- NaTlGaBr3 (space group P21/m, monoclinic): r2SCAN+rVV10 volume 30.4 Å³/atom
- SrGaSb (space group Pnma, orthorhombic): r2SCAN+rVV10 reflectance (450 nm) 48 %, reflectance (550 nm) 47 %, reflectance (633 nm) 44 %, reflectance (650 nm) 44 %
- Mo on BP(001): r2SCAN with HSE06 band edges (remark: this method failed a lab check: a barrier's change between two contacts on one III–V crystal; this method failed a lab check: a barrier's change between two nitrides or other such compounds on Si or Ge) electron barrier 1.57 eV, hole barrier 0.37 eV
- TaRuNiCu (space group Pmmm, orthorhombic): mBEEF energy of formation -0.23 eV/atom
- Sc3Zn2Ga (space group P-3m1): DFT (PBEsol) lowest optical phonon at the zone centre (negative if imaginary) 100.7 cm⁻¹, resistivity from phonons at 300 K (in the basal plane) 29.42 μΩ cm, resistivity from phonons at 300 K (along c) 30.74 μΩ cm, electron-phonon coupling constant λ 0.253, electrons' mean free path at 300 K 4.999 nm
- Ca2GaGeP (space group P21/m, monoclinic): HSE06+SOC undoped Seebeck coefficient (third, 600 K) 63 μV/K, undoped Seebeck coefficient (third, 900 K) 63 μV/K
- Ti5Ru2C3 (space group R-3m, rhombohedral), neutral B interstitial, 40-atom supercell, referenced to the pure elements: r2SCAN+SOC (remark: doubtful: it includes the strain energy of another functional's geometry) defect formation energy -0.39 eV
- LaAg2O4 (space group I41/a, tetragonal): r2SCAN meta-GGA net moment 0.00 μB/atom
- DyTeI (space group Pmmn): r2SCAN+rVV10 nearest neighbours (Dy–I) 3.03 Å, nearest neighbours (Dy–Te) 3.04 Å
- CsCl-type CaPd (space group Pm-3m, cubic): the RPA on formation and cohesion (on r2SCAN's orbitals) formation energy by the RPA -0.634 eV per atom, cohesive energy by the RPA 3.20 eV per atom
- ordered Mg0.75Cd0.25S (space group P-43m, cubic), electrons in the conduction band: HSE06+SOC highest power factor over relaxation time (300 K) 2.1 ×10¹⁰ W/(m K² s), highest power factor over relaxation time (600 K) 5.6 ×10¹⁰ W/(m K² s), highest power factor over relaxation time (900 K) 10 ×10¹⁰ W/(m K² s)
- Sm5Nb2O12 (space group C2/m, monoclinic): r2SCAN meta-GGA electron density of states mass 11 m_e, effective density of conduction states at 300 K 9.1e+20 per cm³, distance to the next conduction band of its spin 0.40 eV, hole mass 8.0 m_e, hole density of states mass 11 m_e, effective density of valence states at 300 K 8.9e+20 per cm³
- In2SiF6 (space group P63mc): HSE06 hybrid DFT calculated least direct gap 4.66 eV, calculated band gap with spin-orbit coupling 4.63 eV
- Cs2Au2Sn (space group Fdd2): mBJ calculated excess of the least direct gap over the band gap in mBJ 0.09 eV
- RbLuGeS3 (space group P21/m, monoclinic): r2SCAN+rVV10 energy of formation -1.52 eV/atom
- Ti2MoMn (space group P4/mmm, tetragonal): r2SCAN meta-GGA log moment slope with log volume 1.21
- Sb3SeS3 (space group P-1, triclinic): HSE06+SOC undoped Seebeck coefficient (third, 300 K) 22 μV/K, undoped Seebeck coefficient (third, 600 K) 39 μV/K, undoped Seebeck coefficient (third, 900 K) 47 μV/K
- La2RuAg (space group P2/m, monoclinic): r2SCAN meta-GGA interband ε2 (3 eV) 15, interband ε2 (5 eV) 6.9
- AgCuCdSnTe4 (space group I-4, tetragonal): r2SCAN+rVV10 energy of formation -0.23 eV/atom
- Zr3GeO8 (space group I-42m, tetragonal), H interstitial: HSE06 hybrid DFT transition level above valence band (+1/-1) 4.29 eV, transition level below conduction band (+1/-1) 1.44 eV
- In2C3N6 (space group C2/m, monoclinic), uniaxial strain ∥ [100]: +3%, transverse dimensions constant: GW (G0W0 from r2SCAN) calculated smallest direct gap 3.085 eV
- MgAs2Te4 (space group R-3m, rhombohedral): r2SCAN+rVV10 rms displacement along one axis at 298 K (Mg) 0.119 Å, rms displacement along one axis at 298 K (As) 0.127 Å, rms displacement along one axis at 298 K (Te) 0.106 Å
- Li6Zn2P (space group P-3m1, trigonal), (0001) surface: r2SCAN meta-GGA surface energy 0.62 J/m2
- c-zirconium(IV) nitride, substitutional Al impurity at the Zr site: DD-RSH-CAM transition level above valence band (+1/-1) 0.21 eV, transition level below conduction band (+1/-1) 1.23 eV
- CrTi2HfC2N2 (space group Cm, monoclinic), Cm atomic arrangement with 42% mixed pairs: MS1 (remark: doubtful: it includes the strain energy of another functional's geometry) energy relative to the Cm order with 29% unlike pairs -15.71 meV/atom
- Li2HfI6 (space group R-3): HSE06+D3 volume 31.5 Å³/atom
- Ti3MoSi2 (space group P-3m1), on the lattice of Ti3MoAl2: DFT (PBEsol) resistivity from phonons at 300 K (in the basal plane) 103.4 μΩ cm, resistivity from phonons at 300 K (along c) 69.01 μΩ cm, electron-phonon coupling constant λ 0.763, electrons' mean free path at 300 K 1.718 nm
- NbRh2Zn (space group I4/mmm, tetragonal): r2SCAN meta-GGA elastic constant (C11) 285 GPa, elastic constant (C12) 184 GPa, elastic constant (C13) 199 GPa, elastic constant (C33) 307 GPa, elastic constant (C44) 108 GPa, elastic constant (C66) 143 GPa
- Bi3OBr7 (space group P3m1): r2SCAN+rVV10 energy above hull 87 meV/atom, cohesive energy 2.75 eV/atom, density 5.66 g/cm³, formation energy with spin-orbit coupling -0.749 eV/atom
- ReO3-type molybdenum trioxide (space group Pm-3m, cubic): r2SCAN meta-GGA field gradient Vzz (Mo) 0.00 ×10²¹ V/m², field gradient Vzz (O) 2.61 ×10²¹ V/m², field gradient's asymmetry (O) 0.00, quadrupole coupling size (O) 1.62 MHz, highest NQR line (O) 0.485 MHz
- CuGa3As2Te2 (space group P-4m2, tetragonal), substitutional O impurity at the As site, at the allowed chemical potentials that minimize its formation energy: r2SCAN+rVV10 with HSE06 band edges formation energy with Fermi level at valence band top (charge +1) 2.19 eV, formation energy with Fermi level at valence band top (charge -1) 2.71 eV
- Er2Cu2O5 (space group Pna21, orthorhombic): r2SCAN meta-GGA volume 12.7 Å³/atom; vs lab value: volume 12.95 Å³/atom (diffraction)